r2SCAN run on PdCoO2/InAlP2(001) contact finished: interfacial energy = -3.16 J/m²
r2SCAN run on Ce2SeS (space group R-3m) finished: ΔE_f = -2.25 eV atom⁻¹
r2SCAN run on Cu3NbSe2S2 (space group Cmm2) finished: modulus of rigidity = 26.5 GPa, modulus of elasticity in tension = 65.5 GPa, lateral contraction ratio ν = 0.24, D_calc = 4.85 g/cm³, hydrostatic bulk modulus = 41.1 GPa, universal elastic anisotropy (A_U) = 0.46
r2SCAN run on YAuOSe (space group Cmme) finished: electron m* (∥ a) = 0.61 m₀, electron m* (∥ c) = 0.84 m₀, effective electron mass in the b direction = 1.2 m₀
r2SCAN run on Ba2PtGa5 (space group Cmcm) finished: Im ε_inter at ħω = 0.5 eV = 91, Im ε_inter at ħω = 0.75 eV = 52, Im ε_inter at ħω = 1 eV = 41, Im ε_inter at ħω = 1.25 eV = 29, Im ε_inter at ħω = 1.5 eV = 25, Im ε_inter at ħω = 2 eV = 18
r2SCAN+rVV10 run on amorphous C61Si33H6 at 2.788 g/cm³ (remark: a learned potential made the glass; this method failed its lab check; its conductivities tend to be low) finished: Allen–Feldman κ at 600 K = 1.54 W/(m·K)
r2SCAN run on orthorhombic magnesium metasilicate perovskite finished: bulk modulus B_0 = 257 GPa [measured: bulk modulus = 261 GPa (perovskite, powder, 300 K, Birch-Murnaghan fit to XRD P-V-T data)]
evGW0@r2SCAN run on K4Na2SbBi (space group P-6m2), -3.6% [1-100] uniaxial strain, lateral dimensions fixed finished: calculated bandgap energy = 0.90 eV
r2SCAN run on Ba7In13 (space group P-3m1) finished: orbital-resolved DOS at E_F for Ba 5d (eV⁻¹ per Ba atom) = 0.53, orbital-resolved DOS at E_F for In 5s (eV⁻¹ per In atom) = 0.057, orbital-resolved DOS at E_F for In 5p (eV⁻¹ per In atom) = 0.36
r2SCAN run on Ba3CaGe2O8 (space group P-3m1) finished: elastic stiffness C11 = 142 GPa, elastic stiffness C12 = 49.1 GPa, elastic stiffness C13 = 44.6 GPa, elastic stiffness C33 = 199 GPa, elastic stiffness C44 = 41.4 GPa, elastic stiffness C14 = -9.7 GPa
DD-RSH-CAM run on HfGe2O6 (space group C2/c), Sb_Ge defect finished: (-/+) CTL above the VBM = 5.58 eV, (-/+) CTL below the CBM = 2.56 eV
HSE06 run on SrBe2N2 (space group I4/mcm), N_i defect finished: (0/+) CTL above the VBM = 0.68 eV, donor ionization energy (0/+) = 2.39 eV, acceptor ionization energy (-/0) = 1.46 eV, (-/0) CTL below the CBM = 1.61 eV